First-principles data

At the r²SCAN level, monoclinic Cs2LaAcO4 (P2/m, #10) shows a formation energy of -2.76 eV atom⁻¹.

At the r2SCAN+U level, monoclinic Cs2NiCo3F12 (C2/m, #12) shows a formation energy of -2.48 eV atom⁻¹.

According to r²SCAN, tetragonal HfTiPd (P4/mmm, #123) has a formation energy of -0.47 eV atom⁻¹.

At the r²SCAN level, Zr3TaC4 (Pm-3m) shows a formation energy of -0.93 eV atom⁻¹.

According to r²SCAN, tetragonal V5FeNi2 (P-4m2, #115) has a formation energy of -0.13 eV atom⁻¹.

At the WC level, rhombohedral NaTi2BiO6 (R3, #146) (remark: doubtful: it includes the strain energy of another functional's geometry) shows a formation energy of -2.48 eV atom⁻¹.

At the r2SCAN+D3(BJ) level, BeCu3S4 (P-43m) shows a formation energy of -0.52 eV atom⁻¹.

According to MACE-MPA-0 (machine-learned potential), Ca2RuAgO6 (R3) has a formation energy of -1.72 eV atom⁻¹.

At the r²SCAN level, hexagonal Hf4GaGeSi2 (P-6m2, #187) shows a formation energy of -0.50 eV atom⁻¹.

According to r²SCAN, rhombohedral ordered CdS0.6Se0.2Te0.2 (R3m, #160) has a formation energy of -0.73 eV atom⁻¹.

At the PET-OMat-S (machine-learned potential) level, cubic CsRbZnSe (F-43m, #216) shows a formation energy of -0.55 eV atom⁻¹.

According to r2SCAN+rVV10, β-NiZn (Pm-3m, #221) has a formation energy of -0.25 eV atom⁻¹.

According to PET-MAD-S 1.6 (machine-learned potential), In4TeS (Cm) (1 + 1 superlattice) has a formation energy of -0.32 eV atom⁻¹.

At the rVV10 level, triclinic BaPd(IO3)4 (P1, #1) shows a formation energy of -0.82 eV atom⁻¹.

At the r²SCAN level, monoclinic Y20Sn12C (P2/m, #10) shows a formation energy of -0.87 eV atom⁻¹.

At the r2SCAN+U level, orthorhombic Li5Fe3O8 (C222, #21) shows a formation energy of -1.88 eV atom⁻¹.

According to PBEsol, hexagonal Hf3GaN2 (P63/mmc, #194) has a formation energy of -1.43 eV atom⁻¹.

At the r2SCAN-L level, AlCl3 (C2/m) shows a formation energy of -1.72 eV atom⁻¹. In experiments on it, the formation enthalpy is -704.3 kJ/mol (298.15 K, evaluated thermochemical table).

According to HSE06, tetragonal MgTa2O6 (P42/mnm, #136) has a formation energy of -2.97 eV atom⁻¹.

At the r²SCAN level, tetragonal SrMg2V2O8 (I41cd, #110) shows a formation energy of -2.94 eV atom⁻¹.

According to r2SCAN+rVV10, trigonal In2CrTe4 (P-3m1, #164) has a formation energy of -0.40 eV atom⁻¹.

According to MACE-MPA-0 (machine-learned potential), hexagonal ZnAg6Al (P-6m2, #187) has a formation energy of -0.05 eV atom⁻¹.

According to r²SCAN, Cu6ZnGa (P-6m2) has a formation energy of -0.09 eV atom⁻¹.

According to PBEsol, rhombohedral BiGa2FeO6 (R3, #146) (remark: not the ground state) has a formation energy of -1.49 eV atom⁻¹.